DFT results

SnPtGe (#216)
functional: r²SCAN-L
remark: doubtful: it includes the strain energy of another functional's geometry
formation energy from the elements: -0.3 eV per atom

MgScCu2Ag2 (#44)
functional: r2SCAN
formation energy from the elements: -0.1 eV per atom

Mg5Hf3 (#139)
functional: HSE06
formation energy from the elements: 0.2 eV per atom

ZrCu2Ni2Ga (#44)
functional: r2SCAN
formation energy from the elements: -0.3 eV per atom

wolframite InTaO4 (#13)
functional: HSE06
formation energy from the elements: -2.4 eV per atom

Hf3Si2 (P4/mbm)
functional: SevenNet-0 (machine-learned potential)
formation energy from the elements: -0.8 eV per atom

Cr2MnAs2 (#12)
functional: r²SCAN+rVV10
formation energy from the elements: -0.3 eV per atom

SbOCl (#14)
functional: r2SCAN
formation energy from the elements: -1.3 eV per atom
experiment: formation enthalpy = -374 kJ/mol